DFT results

compound & symmetry & case & theory & remark & result & measured \\
\hline
Pt5Au & C2/m, monoclinic & - & r2SCAN meta-GGA & - & density of electronic states at εF 1.42 per eV per atom & - \\
CaMoSbO6 & C2/c, monoclinic & - & r2SCAN+U & - & bulk elastic modulus 104 GPa & - \\
WMo2Ga8 & C2/m, monoclinic & - & r2SCAN meta-GGA & - & Vzz at the W nucleus -23.3 ×10²¹ V/m²; asymmetry parameter η of the W EFG tensor 0.02; Vzz at the Mo nucleus -7.65 ×10²¹ V/m²; asymmetry parameter η of the Mo EFG tensor 0.35; magnitude of the Mo quadrupole coupling constant 4.07 MHz; frequency of the uppermost Mo NQR line 1.19 MHz & - \\
KYGeO4 & Pnma, orthorhombic & - & r2SCAN+rVV10 & - & net magnetic moment μ 0.00 μB/atom & - \\
non-crystalline 78.6In2O3·12.5SnO2·8.9SiO2 & - & - & r2SCAN with HSE06's shift & a learned potential made the glass & optical constant n at 633 nm 2.097 & - \\
MnSb4S7 & C2/m & - & HSE06 hybrid DFT & - & calculated bandgap 1.16 eV & - \\
Nb6PdPt & I4/mmm, tetragonal & - & r2SCAN meta-GGA & - & Vzz at the Pd nucleus -7.16 ×10²¹ V/m²; asymmetry parameter η of the Pd EFG tensor 0.00; magnitude of the Pd quadrupole coupling constant 114 MHz; frequency of the uppermost Pd NQR line 34.3 MHz & - \\
NbO & Pm-3m, cubic & +1.5% uniaxial strain along [111] & PET-OMAD-S (machine-learned potential) & - & cell volume per atom 12.3 Å^3/atom & unstrained NbO (Pm-3m): volume = 12.44 Å³/atom (diffraction) \\
Ti6InSn & Pm-3, cubic & - & r2SCAN meta-GGA & - & net magnetization 0.55 T; spin polarisation at the Fermi level 18 % & - \\
ordered Si0.5Sn0.5 & P-3m1, trigonal & -1% uniaxial strain along [11-20] & evGW@r2SCAN & doubtful & calculated minimum direct band gap 0.855 eV & - \\
ScOBr on InSe & - & - & HSE06 with r2SCAN's spin-orbit shift & - & calculated Eg(InSe) 2.39 eV; calculated Eg(ScOBr) 4.83 eV & - \\
CuTi2As3 & P-4m2, tetragonal & - & r2SCAN meta-GGA & - & cell volume per atom 16.1 Å^3/atom & - \\
La2GeMoO8 & I-4, tetragonal & - & HSE06 hybrid DFT & - & calculated Eg (direct) 4.07 eV; calculated band gap in the presence of spin-orbit coupling 3.92 eV & - \\
CsBaHgF6 & Imma, orthorhombic & - & HSE06 hybrid DFT & - & calculated Eg (direct) 2.28 eV; calculated band gap in the presence of spin-orbit coupling 2.22 eV & - \\
CoPd3 (110) surface & P4/mmm, tetragonal & 7.6 Å film & HSE06 hybrid DFT & - & net magnetic moment μ 0.78 μB/atom & - \\
Nb10PbSi & C2/m & - & HSE12s & - & cell volume per atom 17.9 Å^3/atom & - \\
Sc2Ni4Al3 & Cmce & - & r2SCAN meta-GGA & - & reflectivity for light of wavelength 450 nm 48 %; reflectivity for light of wavelength 550 nm 54 %; reflectivity for light of wavelength 633 nm 59 %; reflectivity for light of wavelength 650 nm 59 % & - \\
AgCuBr6 & P312 & - & r2SCAN meta-GGA & - & lowest zone-center optical phonon frequency (negative if imaginary) 47.40 cm-1 & - \\
Ag3(PO4)2 & P1 & - & r2SCAN meta-GGA & - & bulk elastic modulus 48 GPa & - \\
Sc2Ti6N & Fm-3m, cubic & +3% uniaxial strain along [001] & r2SCAN meta-GGA & - & mass density 4.256 g/cm^3; average distance from each atom to its closest neighbor 2.327 Å; minimum first-shell coordination distance d_min of Ti 2.126 Å; maximum distance from Ti to its first-shell neighbors 2.198 Å; mean lateral strain ε_lat -1.199 % & - \\
Zr4AuAs & P4/mcc & Sc substituting for Zr, 1 in 16 & GAM & doubtful: it includes the strain energy of another functional's geometry & ΔE_sub 0.17 eV & - \\
mackinawite (FeS) & P4/nmm & - & r2SCAN+rVV10 & - & splitting between the top valence band and the next same-spin band 0.52 eV & - \\
Tl2Hg2ZrCl6 & C2/m & - & r2SCAN+rVV10 & - & convex hull distance ΔE_hull 101 meV atom⁻¹; E_coh 3.21 eV per atom; mass density 5.68 g/cm^3; formation enthalpy with spin-orbit coupling -1.344 eV per atom & - \\
X2-Sc2SiO5 & - & at 600 K & r2SCAN meta-GGA & - & upper cut-off frequency enclosing 50% of the integrated spectral thermal conductivity κ(ω) for 100 nm grains 79 cm-1; upper cut-off frequency enclosing 90% of the integrated spectral thermal conductivity κ(ω) for 100 nm grains 415 cm-1 & - \\